Calculated properties

Mg2Au6Sn (C2/m); r2SCAN meta-GGA; volume per atom: 18.3 Å^3/atom
ordered Mo0.5W2.5Si (P-4m2); GGA-PBEsol; N(E) within ~0.4 eV of E_F: 0.441 states/eV per atom; isotropic shear modulus μ (Hill approximation): 147.7 GPa; isotropic Young's modulus in the Voigt–Reuss–Hill (VRH) scheme: 379.2 GPa; highest Γ-point phonon frequency of the simulation cell: 334.0 cm-1; enthalpy of mixing ΔH_mix from the Pm-3n end members Mo3Si and W3Si: -1.854 meV per atom; polycrystalline Poisson's ratio ν (Hill average): 0.283
BaTiS3 (Pm-3m); GGA-PBEsol; ΔH_f: -1.73 eV/atom
AlSiPo (R-3m); r2SCAN+rVV10; convex hull distance ΔE_hull: 34 meV per atom; atomization energy per atom: 3.79 eV/atom; volumetric mass density: 5.13 g/cm^3; DFT+SOC formation energy: -0.046 eV/atom
InGa5As6 (P-4m2), neutral Vac_Ga defect (site 3 of 3), 24-atom cell; HSE06 hybrid DFT; calculated max. energy gap near E_F: 0.506 eV; calculated HOMO-LUMO gap: 0.000 eV
VAu2 (Cmcm); r2SCAN meta-GGA; volume per atom: 16.7 Å^3/atom [observed: volume 15.93 Å³/atom (diffraction)]
AlPO4 (P21); r2SCAN meta-GGA; ratio of bulk modulus to shear modulus: 0.84; longitudinal wave speed c_L: 4.49 km s⁻¹; S-wave velocity V_S: 3.04 km s⁻¹; average speed of sound: 3.32 km s⁻¹; Debye temperature: 398 K; glass limit of κ_lat: 0.95 W/(m·K) [observed: AlPO4 (α-quartz type, P3121): longitudinal speed of sound 5.29 km/s (298 K, Hill average from single-crystal constants, ultrasonic pulse), transverse speed of sound 3.55 km/s (298 K, Hill average from single-crystal constants, ultrasonic pulse), Debye temperature 492.5 K (298 K, from elastic constants, ultrasonic pulse)]
AlGaN2 (0001) with a Pd2Ga overlayer; r2SCAN with HSE06 band edges (remark: this method failed its lab check); E_c − E_F at the interface: 1.90 eV; E_F − E_v at the interface: 2.28 eV
D022 VPt3 (I4/mmm); r2SCAN meta-GGA; volumetric mass density: 17.92 g/cm^3; atomization energy per atom: 5.95 eV/atom; D(E_F): 0.722 per eV per atom
ordered ZnS0.6Se0.4 (I-4m2); r2SCAN+D3(BJ); average electronic part of the relative permittivity: 5.821; direction-averaged n(0): 2.413; birefringence Δn (n_e − n_o): -0.007
NaAgTiCl6 (P312); r2SCAN+rVV10 shifted to the HSE06 gap; ordinary refractive index at 589 nm: 2.37; n_c(589 nm): 2.14
NbSe2Br2 (C2/m); r2SCAN with spin–orbit coupling (remark: The undoped crystal's own electrons and holes change the coefficient by 10 μV/K or more up to 10¹⁹ per cm³ at 900 K, and the second set's often at heavier doping and lower temperature too. Those values, of which some even have their sign reversed, hang on the gap, and on giving electrons and holes the same relaxation time. r2SCAN usually makes a gap too narrow. HSE06 gives these bands a gap of 1.73 eV); ratio of electrical conductivity to relaxation time at 600 K without doping: 0.00077 ×10¹⁸ per Ω m s; ratio of electrical conductivity to relaxation time at 900 K without doping: 0.036 ×10¹⁸ per Ω m s
TlGa2I3 (I4/mmm); r2SCAN+rVV10; convex hull distance ΔE_hull: 137 meV per atom; atomization energy per atom: 2.53 eV/atom; volumetric mass density: 5.38 g/cm^3; DFT+SOC formation energy: -0.367 eV/atom
BaCeV2O8 (P-3m1); r2SCAN meta-GGA; electric field gradient V_zz at Ba: -15.8 ×10²¹ V/m²; η of the EFG at Ba: 0.00; unsigned quadrupole coupling constant (QCC) of Ba: 89.9 MHz; highest zero-field quadrupole resonance frequency of the Ba nuclei: 45.0 MHz; electric field gradient V_zz at Ce: -23.4 ×10²¹ V/m²; η of the EFG at Ce: 0.00
Sc2HfSi2 (P4/mbm); r2SCAN meta-GGA; magnitude of m_s(Hf) with SOC: 0.16 μB; total spin mag. moment incl. SO coupling: 0.63 μB per formula unit
Sr3GaRhO6 (10-11) surface (R-3c), half a plane of Rh termination above O, from the bulk band edges; HSE06 hybrid DFT; CBM depth below vacuum: 0.66 eV